Co₂CrAsO₆ [R3] / r2SCAN+U / maximum atomic magnetic moment μ_max: 2.56 Bohr magnetons / E(lowest non-FM order) − E(FM): -14.6 meV per magnetic atom
3C-SiC [F-43m], ε_[110] = -2.4%, uniaxial / MACE-MPA-0 (machine-learned potential) / cell volume per atom: 10.4 Å3/atom [experimental value: unstrained SiC (F-43m): volume 10.35 Å³/atom (diffraction)]
CaBe(OH)4 [Fdd2] / r2SCAN+rVV10 / crystallographic density Dx: 2.36 g/cm^3 / energy relative to competing phases: 42 meV per atom / cohesive energy per atom: 4.60 eV per atom
CdSO₄ [Cmcm] / DFT-HSE06 / calculated smallest direct band-gap energy Eg,dir: 5.34 eV / crystallographic density Dx: 4.29 g/cm^3 / energy relative to competing phases: -79 meV per atom [experimental value: CdSO4 (Pmn21): density 4.691 g/cm³ (293 K)]
CdMg2N2 [P-3m1] / PBE+D3 / cell volume per atom: 13.0 Å3/atom
InP / RPBE+D3 / calculated lowest direct bandgap: 0.642 eV [experimental value: band gap 1.34 eV (298 K)]
AuScS₂ [P6₃/mmc] / r2SCAN+rVV10 / ΔHf: -1.37 eV per atom
WVN₂ [P-6m2] / PET-OMAD-S (machine-learned potential) / G_VRH: 193.0 GPa / Hill Young's modulus EH: 486.3 GPa / stiffness matrix element C11: 573.1 GPa / stiffness matrix element C12: 190.8 GPa / stiffness matrix element C13: 208.9 GPa / stiffness matrix element C33: 685.1 GPa
GaBP₂ [R3m], (0001) biaxial strain, ε = +1% / PBE+D3(BJ) / bulk modulus B: 101 GPa
SrAlSnH [P3m1] / r2SCAN+rVV10 / crystallographic density Dx: 4.41 g/cm^3 / energy relative to competing phases: -66 meV per atom / cohesive energy per atom: 3.44 eV per atom
TiNbSi [P3m1] / DFT-PBEsol (remark: without LO-TO splitting) / top zone-centre optical mode: 402 1/cm
CsLuW₂O₈ [P-3m1] / DFT-HSE06 / ΔHf: -2.58 eV per atom
CsCaYF6 [F-43m] / DFT-HSE06 / calculated energy gap: 9.26 eV
MgZnGa4O8 [F-43m], on the lattice of MgZnIn4O8 / DFT-PBEsol / calculated lowest direct bandgap: 1.505 eV [experimental value: unstrained Zn0.5Mg0.5Ga2O4 (alloy, spinel, Fd-3m): optical gap 4.75 eV (single crystal, optical absorption)]
NaLi3(SO4)2 [P3] / DFT-r2SCAN / high-frequency dielectric constant: 2.31 / lowest optical phonon frequency: 88 1/cm / wavenumber of the highest vibrational mode at the Brillouin zone center with TO–LO splitting: 1224 1/cm / 1/ε∞ − 1/ε_0: 0.287
Be2TeSe [P-4m2] / DFT-PBEsol / bulk modulus B: 68 GPa
Mn₈Be₃B₆ [Cmmm] / DFT-r2SCAN / net spin moment: 1.12 μ_B/atom
Zr₃Cd [I4/mmm] / DFT-r2SCAN / net spin moment: 0.00 μ_B/atom
chalcopyrite AuInTe₂ / HSE06+D3 / calculated energy gap: 0.21 eV
CoIn [P6/mmm] / DFT-r2SCAN / crystallographic density Dx: 8.13 g/cm^3 / cohesive energy per atom: 3.55 eV per atom / density of states at the Fermi level: 0.526 per eV per atom
TiSTe [P3m1], nanosheet, 3 ML / PBE+D3(BJ) / cleavage energy Ecl: 0.58 J m-2
Tl3BO3 [P63/m] / DFT-HSE06 / calculated energy gap: 2.06 eV
CaMn3O6 [R3] / DFT-r2SCAN / maximum atomic magnetic moment μ_max: 3.85 Bohr magnetons / μ_0M_s: 0.00 T / E(lowest non-FM order) − E(FM): -41 meV per magnetic atom
B2 GdCu / DFT-r2SCAN / crystallographic density Dx: 8.63 g/cm^3 / energy relative to competing phases: 13 meV per atom / cohesive energy per atom: 4.12 eV per atom / density of states at the Fermi level: 0.51 per eV per atom